Cu12SbAs3 in R3c / r2SCAN / volume 14.2 Å³ per atom
Al2Ru2CaB in P4/mmm / PBEsol / shear modulus 83 GPa / Young's modulus 205 GPa
margarosanite (PbCa2Si3O9) / r2SCAN / volume 13.1 Å³ per atom [lab value: volume 13.24 Å³/atom (diffraction)]
Rh2NiFe in I4/mmm / r2SCAN / energy of formation -0.08 eV per atom
GaLa3Se6 in Cmc2_1 / HSEsol / energy of formation -1.90 eV per atom
NiSr2LiN2 in P4_2/mnm / r2SCAN / volume 17.5 Å³ per atom
AsTeSe4 in C2/m, (11-1) surface / r²SCAN+rVV10 / surface energy 0.28 J/m²
NbTl2KO4 in Pmn2_1 / r²SCAN+rVV10 / calculated least direct gap with spin-orbit coupling 2.44 eV
ZnRh2LaSi in P4/nmm / r2SCAN / permittivity at 633 nm (ε1) 2.3 / permittivity at 633 nm (ε2) 20
Ca3P14 in P2_1/c / r²SCAN+SOC / valence spin splitting 0.00 meV / valence spin splitting coefficient α 0.00 eV Å / conduction spin splitting 0.00 meV / conduction spin splitting coefficient α 0.00 eV Å
Cu2Ba2O3 in C2/m, electrons / HSE06+SOC / highest power factor over relaxation time (300 K) 23 ×10¹⁰ W/(m K² s) / highest power factor over relaxation time (600 K) 41 ×10¹⁰ W/(m K² s) / highest power factor over relaxation time (900 K) 51 ×10¹⁰ W/(m K² s)
amorphous zinc gallium oxide (Ga/(Zn+Ga) = 0.42) / r²SCAN+rVV10 (remark: a learned potential made the glass) / density 5.330 g/cm³ / Young's modulus 91.928 GPa / mean coordination of the cations 4.315 / mean bond length 1.943 Å / formation energy -1.758 eV/atom
Mg5FeCl12 in C2/m / r²SCAN+U+rVV10 shifted to the HSE06 gap / refractive index at 589 nm (perpendicular to the ab plane) 1.74 / refractive index at 589 nm (along a) 1.77 / refractive index at 589 nm (along b) 1.77
Rb2BiNpSe4 in P2/m / r²SCAN+rVV10 / mean Bader basin volume (Rb) 28.6 Å³ / mean Bader basin volume (Bi) 24.3 Å³ / mean Bader basin volume (Np) 22.6 Å³ / mean Bader basin volume (Se) 37.8 Å³
In4Ag2PtBa in R-3m / r2SCAN / electrons per atom (filled shells, Ba 5p) 5.9 / band centre from the Fermi level (filled shells, Ba 5p) -14.07 eV / electrons per atom (filled shells, Pt 5d) 9.1 / band centre from the Fermi level (filled shells, Pt 5d) -3.34 eV / electrons per atom (filled shells, Ag 4d) 9.8 / band centre from the Fermi level (filled shells, Ag 4d) -5.26 eV
Sc3Pd12Sb in P4/mmm / r2SCAN / resistivity times mean free path along worst axis 30.3 ×10⁻¹⁶ Ω m²
B2 ZrRu in Pm-3m / r²SCAN+SOC (remark: The undoped crystal's own electrons and holes change the coefficient by 10 μV/K or more up to 10²¹ per cm³ at 300 K, up to 10²¹ at 600 K and up to 10²¹ at 900 K, and the second set's often at heavier doping and lower temperature too. Those values hang on the overlap, and on giving electrons and holes the same relaxation time. HSE06 gives these bands no gap) / undoped carriers of each sign (300 K) 3.2e+21 per cm³ / undoped carriers of each sign (600 K) 3.3e+21 per cm³ / undoped carriers of each sign (900 K) 3.3e+21 per cm³
Bi2CaSr2 in Ibam / r²SCAN+rVV10 shifted to the HSE06 gap / calculated onset above band gap 0.34 eV / onset of direct absorption at 10 per μm 1.78 eV / direct absorption at 589 nm 20 per μm / efficiency of an ideal solar cell 0.5 μm thick by direct absorption 25.5 %
HfSc2Zn in P4/mmm, on the lattice of MgSc2Hf / PBEsol / density of states within about 0.2 eV of the Fermi level 1.178 states/eV per atom / mean Fermi velocity 2.156 10⁵ m/s / Drude plasma energy (mean over directions) 2.967 eV / Drude plasma energy (in the basal plane) 3.304 eV / Drude plasma energy (along c) 2.142 eV / resistivity times mean free path, ρλ (mean over directions) 15.87 10⁻¹⁶ Ω m²
monoclinic Nb2Ca2O7 / r2SCAN / density 4.49 g/cm³ / energy above competing phases -20 meV/atom / cohesive energy 6.56 eV/atom [lab value: density 4.39 g/cm³]
ReTi2Zr6(11-3) in C2/m / r2SCAN / work function 4.19 eV
TlPt5As in P4/mmm, holes / HSE06+SOC / Seebeck coefficient at 300 K (doping 1e+18 per cm³) -2 μV/K / Seebeck coefficient at 300 K (doping 1e+19 per cm³) -2 μV/K / Seebeck coefficient at 300 K (doping 1e+20 per cm³) -1 μV/K / Seebeck coefficient at 300 K (doping 1e+21 per cm³) 3 μV/K
Rh5La2As2 in P4/mmm / r2SCAN / states at the Fermi level per eV per atom of its element (La 5d) 0.20 / states at the Fermi level per eV per atom of its element (La 4f) 0.032 / states at the Fermi level per eV per atom of its element (Rh 4d) 0.27 / states at the Fermi level per eV per atom of its element (As 4s) 0.024 / states at the Fermi level per eV per atom of its element (As 4p) 0.15
CoSi(110) deposited on ScPtSb(110) / r²SCAN+rVV10 / shortest distance across 2.48 Å / interface dipole 1.31 eV
hexagonal GaPtMn / AM05 / energy of formation -0.42 eV per atom
InMgRbBr6 in P312 / r2SCAN / lowest optical phonon at the zone centre (negative if imaginary) 43.98 cm⁻¹ / mean electronic relative permittivity 2.911 / long-wavelength refractive index (mean over directions) 1.706 / birefringence (extraordinary less ordinary index) -0.127
TiCuBi in Pmma / r²SCAN+rVV10 / states at Fermi level with spin-orbit coupling 0.53 per eV per atom
InAcTe2 in P2_1/m / PBEsol / lowest optical phonon at the zone centre (negative if imaginary) 44.49 cm⁻¹ / mean electronic relative permittivity 14.52 / long-wavelength refractive index (mean over directions) 3.810
VTaO4 in I4_1md, at 300 K / r²SCAN+U / frequency below which heat is carried in 100 nm grains (50%) 87 cm-1 / frequency below which heat is carried in 100 nm grains (90%) 277 cm-1
Sn5Ce2 in Cmmm / r2SCAN / energy of formation -0.60 eV per atom
Ca2Rh5B2Bi in P4/mbm / r2SCAN / reflectance (450 nm) 43 % / reflectance (550 nm) 51 % / reflectance (633 nm) 53 % / reflectance (650 nm) 53 %
Be2Cd3Se5 in Imm2 / r2SCAN / mean electron mass 0.16 electron masses